DFT results

Formula  Symmetry  Method  Mean linear thermal expansion coefficient at 300 K [10⁻⁶/K]  Mean Grüneisen parameter at 300 K  Heat capacity at constant pressure at 300 K [J/(mol K)]  Entropy at 298.15 K [J/(mol K)]  experimental value
ScAlO3  R3c  PET-OMAD-S (machine-learned potential)  5.439  0.952  89.75  70.00  ScAlO3 (Pnma): linear thermal expansion coefficient = 9 10⁻⁶/K (283 to 1373 K, high-temperature X-ray powder diffraction)
B2 NiAl  #221  DFT (PBEsol)  11.76  1.922  45.88  51.02  linear thermal expansion coefficient = 15.3 10⁻⁶/K (mean up to 1000 C), heat capacity = 10.984 cal/(mol K) (298 K), standard entropy = 12.93 cal/(mol K) (CsCl type, 298 K)
MnFe  #123  PET-OMAD-S (machine-learned potential)  9.984  2.224  46.60  52.44  -
AlInSi2O7  #5  PET-OMAD-S (machine-learned potential)  3.537  0.694  182.3  167.2  -
YPtSb  #216  PET-OMAD-S (machine-learned potential)  9.215  1.704  73.17  116.34  -
half-Heusler TiNiGe  F-43m  DFT (PBEsol)  7.988  1.498  68.31  76.20  -
NiPd3O4  Fmmm  PET-OMAD-S (machine-learned potential)  5.827  1.043  154.16  157.44  -
AgAl  #59  PET-OMAD-S (machine-learned potential)  15.46  1.872  48.06  67.36  -
Pt  Fm-3m  PET-OMAD-S (machine-learned potential)  9.483  2.802  24.75  40.35  linear thermal expansion coefficient = 9 10⁻⁶/K (at STP), Grüneisen parameter = 2.54 (derived from expansion, compressibility and heat capacity), heat capacity = 25.86 J/(mol K) (fcc, 298 K), standard entropy = 41.6 J/(mol K) (298.15 K, evaluated compilation)
CuGaO2  #12  DFT (r2SCAN)  6.298  1.083  77.16  82.12  CuGaO2 (R-3m): standard entropy = 83.3 J/(mol K) (298 K)
Cr3Si-type Nb3Sb  -  PET-OMAD-S (machine-learned potential)  8.024  1.825  95.96  131.72  Nb0.75Sb0.25 (alloy, Pm-3n): heat capacity = 24.45 J/(mol K) (300 K, heat-pulse calorimetry)
rocksalt LaAs  #225  DFT (PBEsol)  9.706  1.482  48.92  77.64  -